Tm$_6$SbO$_{12}$ (R-3) by HSE06 (remark: 4f levels left out) => calculated band gap 0.00 eV
K$_2$SnSbCl (P3m1) by HSE06 => calculated band gap 1.66 eV
RbLiLa$_2$O$_4$ (Cmcm) by HSE06 => calculated band gap 4.67 eV
Sr$_8$Bi$_5$I (I-4) by r2SCAN+rVV10 => calculated band gap 1.14 eV
Sn4TeSeS2 (P2/m) by HSE06 => calculated band gap 0.00 eV
C-type Dy$_2$O$_3$ by GW (G0W0@r2SCAN) (remark: 4f levels left out) => calculated band gap 6.06 eV [experimental value: band gap = 4.8 eV]
foordite (SnNb$_2$O$_6$), biaxially strained by -1.5% in the (001) plane by optB86b-vdW => calculated band gap 1.73 eV [experimental value: unstrained SnNb2O6 (C2/c): optical gap = 2.33 eV (roughly, with about 2.45 eV in most powders from a flux, at an unstated temperature, by diffuse reflectance)]
BaPbZr$_2$O$_6$ (Imm2) by LDA => calculated band gap 3.38 eV
Cd$_6$Te$_5$Se (P31m) by HSE06 => calculated band gap 1.47 eV
MgScAlO$_4$ (P2/m) by HSE06 => calculated band gap 5.93 eV
rutile MgF$_2$ (P4$_2$/mnm), biaxially strained by +1% in the (110) plane by HSE06 => calculated band gap 9.34 eV [experimental value: unstrained MgF2 (P42/mnm): band gap = 12.2 eV]
TiSi$_3$C$_4$ (Amm2), +2.25% uniaxial strain parallel to [010] by HSE06 (remark: doubtful: the k-points may have missed a band edge, or a crossing of bands) => calculated band gap 2.38 eV
Tc9Ni (Amm2) by r2SCAN => calculated band gap 0.00 eV
Ca$_3$Ni$_2$Cu$_2$P$_4$ (P-3m1) by HSE06 => calculated band gap 0.00 eV
CH$_3$NdO$_7$S (P4$_1$) by HSE06 (remark: 4f levels left out) => calculated band gap 6.44 eV
Cu$_3$Y$_3$SeS$_5$ (P31m) by SOGGA => calculated band gap 0.57 eV
WNi5Al4 (P4/mmm), +3% biaxial strain in the (001) plane, other dimensions held by v2-sregTM => calculated band gap 0.00 eV
TiBe8Ge7P16 (P-4) by r2SCANh => calculated band gap 1.43 eV
Mg2AsN3 (Cmc21) by HSE06 => calculated band gap 4.10 eV
α-Li$_2$O, geometry optimized with r2SCAN by QSGW => calculated band gap 10.14 eV [experimental value: band gap = 8.0 eV]
YAl(BO$_3$)$_2$ (R-3) by HSE06 => calculated band gap 7.39 eV
HfZrSn2S8 (P2/m), +2.25% shear strain between [100] and [010] by HSE06+D3 => calculated band gap 1.07 eV
C$_5$H$_5$N$_5$O$_2$ (P-1) by r2SCAN+rVV10 => calculated band gap 1.79 eV
CaBiO$_2$Cl (P2$_1$/m) by DD-RSH-CAM with spin-orbit coupling => calculated band gap 5.55 eV